r²SCAN predicts that inverse spinel ferrous orthotitanate (#74) has a site-resolved spin magnetic moment of Fe of 3.57 μ_B. Experimentally, Fe2TiO4 (phase not stated) has an ordered moment of 4.2 μB (for Fe, 4.2 K). BLYP predicts that orthorhombic holmium ferrite (remark: 4f moments left out) has a site-resolved spin magnetic moment of Fe of 3.01 μ_B. Experimentally, it has an ordered moment of 4.6 μB (for Fe, neutron diffraction).